First-principles data

orthorhombic Ca2BN2H [Pnma]; r²SCAN; volume: 13.9 Å³/atom [experiment: volume 14.04 Å³/atom (diffraction)]